ErOF in R-3m, no. 166, conduction-band electrons; HSE06; thermoelectric power at 600 K and a carrier density of 1e+18 cm⁻³ -723 uV/K; thermoelectric power at 600 K and a carrier density of 1e+19 cm⁻³ -524 uV/K; thermoelectric power at 600 K and a carrier density of 1e+20 cm⁻³ -326 uV/K; thermoelectric power at 600 K and a carrier density of 1e+21 cm⁻³ -132 uV/K
strontium silver gallium germanide (SrAgGaGe2) in I-4m2, no. 119; LDA (VWN); N(E) within ~0.2 eV of EF 0.290 states/eV per atom
TiCu2Zn4 intermetallic in Cmmm, no. 65; r2SCAN; Ti 3d PDOS at EF (states/eV/Ti atom) 0.99; Cu 3d PDOS at EF (states/eV/Cu atom) 0.076; Zn 3d PDOS at EF (states/eV/Zn atom) 0.006
CaZnSn intermetallic in P63/mmc, no. 194; r2SCAN; ε″ (interband, 3 eV) 9.8; ε″ (interband, 5 eV) 5.8
gold tin phosphide (AuSnP2) in C2/m, no. 12; r2SCAN; unscreened Drude plasma energy 5.90 eV; minimum unscreened ħω_p over polarizations 4.40 eV; lowest plasmon energy ħω_pl 15.75 eV; solar absorptance at zero transmittance 42 %; visible transmittance T_vis at a film thickness of 10 nm 25 %; bandwidth of hyperbolic dispersion 0.00 eV
EuNi2V2O8 in R-3; r²SCAN+U; number of electrons in occupied 5d states per Eu atom 0.7; centroid of the occupied Eu 5d PDOS (E_VBM = 0) -5.59 eV; number of electrons in occupied 4f states per Eu atom 6.9; centroid of the occupied Eu 4f PDOS (E_VBM = 0) -0.08 eV; number of electrons in occupied 3d states per Ni atom 8.2; centroid of the occupied Ni 3d PDOS (E_VBM = 0) -5.30 eV
Rb2Pa(BO3)2 in R-3m, no. 166; r2SCAN; formation energy per atom -2.82 eV/atom
iron indium silicide (Fe6InSi) in P4/mmm, no. 123; SOGGA11; formation energy per atom -0.03 eV/atom
bixbyite-type Tm2S3, single point on the r2SCAN geometry; PBE0 (remark: 4f levels left out); calculated energy gap 3.89 eV [measured: Tm2S3 (cubic): band gap = 2.43 eV]
TiV2B6 in P6/mmm; r2SCAN; real part of the dielectric constant at a wavelength of 633 nm 0.35; Im(ε) at 633 nm 18
ZrNiPdSn intermetallic in F-43m, no. 216; r2SCAN; real part of the dielectric constant at a wavelength of 633 nm 8.0; Im(ε) at 633 nm 16
Sc5HfZn6 intermetallic in Cmmm, no. 65, (010) face, d_slab = 20.9 Å; r²SCAN+SOC; calculated energy gap 0.00 eV
BaGe2P2 in P42mc, no. 105; r²SCAN+rVV10; bulk modulus B 57 GPa
baddeleyite-type HfO2, sulfur–nitrogen defect pair (S(O)–N(i)); HSE06 (remark: S_O–N_i(+3) can rearrange into a lower defect; S_O–N_i(+1) can rearrange into a lower defect; S_O–N_i can rearrange into a lower defect; a level of S_O–N_i may be missing); (+3/+1) defect level above the top of the valence band 1.90 eV; (+3/+1) defect level below the bottom of the conduction band 3.79 eV
WSeS in P-6m2, no. 187; HSE06; calculated direct gap Eg^dir 1.18 eV [measured: WSeS (alloy, P63/mmc): optical gap = 1.77 eV (1 layer, micro-photoluminescence peak)]
Co3Si in Cmcm, (110) surface, 14.2 Å film; PBEsol; N(E) within ~0.2 eV of EF 0.755 states/eV per atom; near-EF spin polarization -30.02 %; largest atomic spin magnetic moment 1.579 μ_B
zirconium cobalt aluminum silicide (Zr3CoAl3Si2) in P-62m, no. 189; r2SCAN; η of the EFG at Al 0.19; size of the Al NMR quadrupolar coupling CQ 6.86 MHz; Al NQR frequency ν_NQR (highest line) 2.05 MHz; silicon electric field gradient (Vzz) -1.95 ×10²¹ V/m²; η of the EFG at Si 0.00
Ba3SiO4(O2) in C2/c, no. 15; r2SCAN; ρ 5.32 g cm⁻³; energy above the convex hull of competing phases 69 meV/atom; cohesive energy Ec 5.62 eV/atom
sodium calcium indium phosphide (Na3Ca3InP4) in P63mc, no. 186; r2SCAN; atomic volume 24.5 A^3/atom [measured: volume = 24.64 Å³/atom (200 K, diffraction)]
ZnSn0.875Si0.125As2 in I-42d, no. 122, randomly substituted solid solution; HSE06; calculated energy gap including spin-orbit interaction 0.81 eV
yttrium gallium germanide (Y4Ga12Ge) in Im-3m, no. 229; r2SCAN; Bader partial charge averaged over Y sites 1.58 e; Bader partial charge averaged over Ga sites -0.50 e; Bader partial charge averaged over Ge sites -0.35 e
cesium ruthenium osmium oxide (CsRuOsO6) in Imma, no. 74; r2SCAN; size of the spin moment per ruthenium atom with spin-orbit interaction included 1.13 μ_B; size of the spin moment per osmium atom with spin-orbit interaction included 0.43 μ_B
BaCu3O4 in Cmmm, neutral Cu vacancy, site 2c at 0.5 0 0.5, Cu-rich; r2SCAN; formation energy before geometry optimization 2.24 eV
Y6InSi2Te3 in C2/m, no. 12; r²SCAN+rVV10; resistivity–mean free path product along the worst axis 78.9 ×10⁻¹⁶ Ω m²